First-principles data

We ran HSE06 on Li₂Be₃Te₄ (P-4m2) and found that its calculated energy gap is 2.34 eV.
When NbSe₂Cl₂ (C2/m) is calculated with r²SCAN, the formation enthalpy is -1.13 eV per atom.
When ScMgCuP2 (P3m1) is calculated with r²SCAN, the crystal density is 3.68 g cm⁻³, the energy above the convex hull of competing phases is 25 meV per atom and the crystal binding energy relative to isolated atoms is 4.24 eV per atom.
We ran r2SCAN+rVV10, averaged at 300 K on cotunnite-type plumbous bromide and found that its average hole effective mass is 1.85 m0.
When hexagonal-diamond Ge (P63/mmc) (at 1.5 GPa) is calculated with GGA-PBEsol, the V/N is 22.3 A^3/atom. Experimentally, Ge (Fd-3m) at ambient pressure has a volume of 22.64 Å³/atom (298 K, diffraction).
When Ti₆AlGe (P-6m2) is calculated with r²SCAN, the crystal density is 4.95 g cm⁻³, the energy above the convex hull of competing phases is 33 meV per atom, the crystal binding energy relative to isolated atoms is 4.81 eV per atom and the Fermi-level density of states is 0.61 per eV per atom.
When BaAu₂ (P6/mmm) (+0.5% biaxial strain parallel to (10-10)) is calculated with GGA-PBEsol, the electron-phonon coupling parameter is 0.326 and the mean free path l_e of conduction electrons at 300 K is 12.41 nm.
When NbZn₂Ge (I4/mmm) is calculated with r²SCAN, the net magnetization is 0.00 Bohr magnetons per atom.
We ran r²SCAN on U₅Si₃C (P6₃/mcm) and found that its calculated energy gap is 0.00 eV.
When epsilon-indium(II) selenide (P-6m2) is calculated with HSE06, the calculated energy gap is 1.05 eV. In experiments on it, the band gap is 1.31 eV (4 K, near-band-edge photoluminescence peak).
We ran r²SCAN on LiSc₂TcAg₂ (P4/mmm) and found that its resistivity ρ at 300 K is 15.3 micro-ohm cm.
We ran r²SCAN on Li₂Pd₅F₁₂ (R-3) and found that its crystal density is 5.30 g cm⁻³, its energy above the convex hull of competing phases is 43 meV per atom and its crystal binding energy relative to isolated atoms is 3.54 eV per atom.